Calculations on Zr2FePtSb2 (#122) with r²SCAN yield a vibrational Helmholtz energy A_vib at 50 K of 31 meV per atom, a vibrational Helmholtz energy A_vib at 100 K of 28 meV per atom, a vibrational Helmholtz energy A_vib at 200 K of 10 meV per atom, a vibrational Helmholtz energy A_vib at 298 K of -19 meV per atom, a vibrational Helmholtz energy A_vib at 600 K of -150 meV per atom and a vibrational Helmholtz energy A_vib at 1000 K of -384 meV per atom.
Calculations on La8AsSe3S4 (#166) with r²SCAN yield a temperature coefficient of resistance (TCR) at 300 K of 0.35 % per K, a ρ(77 K) of 6.8 uOhm cm, an electrical resistivity ρ at 300 K of a 8 nm wire oriented along the most favourable of the three axes of 59 uOhm cm, a current-weighted MFP at 300 K of 6.3 nm, a Drude lifetime τ_D at T = 300 K of 12 fs and an electronic contribution to the thermal conductivity at 300 K (Wiedemann–Franz law) of 20 W/mK.
With r²SCAN with HSE06 band edges, we obtain for a C(N) center in NaLiB2N2H10 (#2) (2i position, fractional coordinates 0.49, 0.22, 0.12) a no. of unpaired e⁻ (charge +1) of 0.00, a no. of unpaired e⁻ (charge 0) of 1 and a no. of unpaired e⁻ (charge -1) of 0.00.
With r²SCAN, we obtain for Mg2Ir2Sn (#71) a bandgap calculated with spin–orbit coupling (SOC) of 0.00 eV.
Calculations on Fe2Ni3 (I4/mmm) with r²SCAN yield a max. atomic moment of 2.96 μB, a magnetisation μ_0M of 1.65 T, an abs((N_↑ − N_↓)/(N_↑ + N_↓)) at E_F of 55 % and a FM stabilisation energy against the most favourable competing order of 31 meV per magnetic atom. As measured, Fe0.4Ni0.6 (alloy, Fm-3m) has a saturation moment per atom of 1.5 μB (magnetisation).
Calculations on CsSnH (#11) with r²SCAN+rVV10 yield an average electron effective mass of 0.22 mₑ.
Calculations on K2NbBr2Cl4 (#12) with HSE yield a largest magnitude of the magnetisation integrated over one Nb-centred atomic sphere of 0.64 μB.
With r²SCAN, we obtain for a Ti(Ta)^{×} center in Ti6Ta2Mo (#147) (periodic cell with 27 atoms) a density of states N(E) averaged over approximately E_F ± 0.4 eV of 1.038 states/eV per atom.
Calculations on 2H-WS2 (#194) (biaxially strained by +1.5% in the (0001) plane) with MACE-MPA-0+D3(BJ) (machine-learned potential) yield a strain energy E_s of 7.555 meV per atom and an avg. in-plane stress (+ = tension) of 4.344 GPa.
Calculations on LaYAu (P4/nmm) with r²SCAN (remark: metallic, and in good metals electrons carry most of the heat) yield a ratio of bulk modulus to shear modulus of 3.39, a longitudinal elastic wave velocity (v_l) of 3.16 km/s, a transverse acoustic velocity of 1.46 km/s, a v_m of 1.64 km/s, a θ_Debye of 158 K and an amorphous limit of the lattice thermal conductivity of 0.35 W/mK.
Calculations on n-type carriers in pyrargyrite Ag3SbS3 (#161) with r²SCAN+SOC (remark: The undoped crystal's own electrons and holes change the coefficient by 10 μV/K or more up to 10¹⁸ per cm³ at 900 K, and the second set's often at heavier doping and lower temperature too. Those values hang on the gap, and on giving electrons and holes the same relaxation time. r2SCAN usually makes a gap too narrow. HSE06 gives these bands a gap of 1.44 eV) yield a thermopower S with 1e+18 carriers/cm³ at 600 K of -617 μV K⁻¹, a thermopower S with 1e+19 carriers/cm³ at 600 K of -420 μV K⁻¹, a thermopower S with 1e+20 carriers/cm³ at 600 K of -233 μV K⁻¹ and a thermopower S with 1e+21 carriers/cm³ at 600 K of -83 μV K⁻¹.
With r²SCAN, we obtain for schaurteite (Ca3Ge(SO4)2(OH)6·3H2O) an enthalpy of formation of -1.74 eV atom⁻¹.
With r²SCAN, we obtain for NaScP2S6 (#43) an average on-site harmonic force constant for sodium of 25 N/m, an average on-site harmonic force constant for scandium of 150 N/m, an average on-site harmonic force constant for phosphorus of 387 N/m and an average on-site harmonic force constant for sulfur of 154 N/m.
With HSE06+SOC, we obtain for n-type carriers in bütschliite K2Ca(CO3)2 a thermopower S with 1e+18 carriers/cm³ at 600 K of -545 μV K⁻¹, a thermopower S with 1e+19 carriers/cm³ at 600 K of -349 μV K⁻¹, a thermopower S with 1e+20 carriers/cm³ at 600 K of -169 μV K⁻¹ and a thermopower S with 1e+21 carriers/cm³ at 600 K of -74 μV K⁻¹.
Calculations on Cu4Au3Al4 (#139) with r²SCAN yield a hyperbolic window width of 0.00 eV and a mean imaginary part of the interband dielectric function from 800 to 2500 nm of 34.
With r²SCAN, we obtain for Y3Rh7Pd2 (R-3m) an ε_2 at 0.5 eV excluding the intraband (Drude) term of 98, an ε_2 at 0.75 eV excluding the intraband (Drude) term of 76, an ε_2 at 1 eV excluding the intraband (Drude) term of 60, an ε_2 at 1.25 eV excluding the intraband (Drude) term of 50, an ε_2 at 1.5 eV excluding the intraband (Drude) term of 37 and an ε_2 at 2 eV excluding the intraband (Drude) term of 25.
Calculations on KTaO3/KNb0.75Sb0.25O3 on KNb0.75Sb0.25O3(001) with a dielectric-dependent hybrid+SOC (remark: this method failed a lab check: barrier for electrons) yield a CBM of the second layer relative to the first layer of -0.576 eV.
Calculations on La2Au (#140) with r²SCAN yield a La–Au nearest-neighbor distance of 3.22 Å.
With r²SCAN+rVV10, we obtain for HgH2SCl2 (#36) a hole mass along the a-axis of 2.4 mₑ, a hole effective mass along [001] of 3.6 mₑ and a hole effective mass along b of 6.6 mₑ.
Calculations on K2BaRuO4 (I-4m2) with r²SCAN yield a calculated band gap of 0.17 eV.
Calculations on LaIrSbO6 (P312) (-1.5% biaxial strain in the (0001) plane) with vdW-DF2 yield a density of states N(E) averaged over approximately E_F ± 0.2 eV of 0.561 states/eV per atom, a spin polarization near E_F of -82.00 % and a maximum local spin moment of 0.590 μB.
With rMS-RPBEl, we obtain for TaVSi4 (#129) ((2,2) superlattice) an average volume per atom of 13.7 Å³ per atom.
With r²SCAN+D3(BJ)-ATM, we obtain for Li2InAlSe2S2 (C2) an enthalpy of formation of -1.25 eV atom⁻¹.
With r²SCAN, we obtain for Y8C3Se3S (R-3m) a S quadrupolar coupling constant C_Q (absolute value) of 0.217 MHz and a maximum sulfur nuclear quadrupole resonance (NQR) frequency of 0.108 MHz.
With r²SCAN+rVV10, we obtain for Ba3Pd2Bi7 (#65) a hyperbolic window width of 0.00 eV and a mean imaginary part of the interband dielectric function from 800 to 2500 nm of 33.
Calculations on ScSnMoO6 (#102) with PBEsol+U yield a static dielectric constant ε_0 of 33.1.
Calculations on Hf3Ir2Zn (#123) with r²SCAN yield a N(E_F) with SOC of 0.57 per eV per atom and an E_coh with spin-orbit coupling of 6.12 eV atom⁻¹.
Calculations on the (100) surface of CsNH2SO3 (#14) (terminated by O over Cs) with r²SCAN yield a mean tensile surface stress (τ_11 + τ_22)/2 of 0.2 N/m.
Calculations on BiInAl2S6 (C2/c) with r²SCAN yield a stiffness matrix element C11 of 101 GPa, a stiffness matrix element C12 of 47.6 GPa, a stiffness matrix element C13 of 48.2 GPa, a stiffness matrix element C22 of 96.7 GPa, a stiffness matrix element C23 of 54.0 GPa and a stiffness matrix element C33 of 113 GPa.
With PBE0, we obtain for a Sn(Ga)-Li(Zn) pair in InGaZnO4 (#10) (alloy in an ordered configuration) a double donor level (+/2+) above E_v of 0.40 eV and a donor level (0/+) above E_v of 0.58 eV.
With r²SCAN+rVV10, we obtain for Cs5As2Br2 (Cmce) a conduction-band density-of-states effective mass of 3.7 mₑ, a N_C (300 K) of 1.8e+20 cm⁻³, an energy difference from the first conduction band to the next with the same spin of 0.00 eV, a valence-band density-of-states effective mass of 13 mₑ, an effective density of states at the valence band edge at 300 K of 1.2e+21 cm⁻³ and an energy separation to the next valence band of the same spin of 0.00 eV.
Calculations on Ca2Pt4Zn3 (#64) with r²SCAN yield a plasma frequency of 3.43 eV, a root-mean-square Fermi velocity of 4.94 ×10⁵ m/s, a ρ·λ of 22.3 ×10⁻¹⁶ Ω m², an ω_p,min of 3.11 eV, a largest intraband plasma frequency of 3.64 eV and a ρλ product along the best axis of 20.0 ×10⁻¹⁶ Ω m².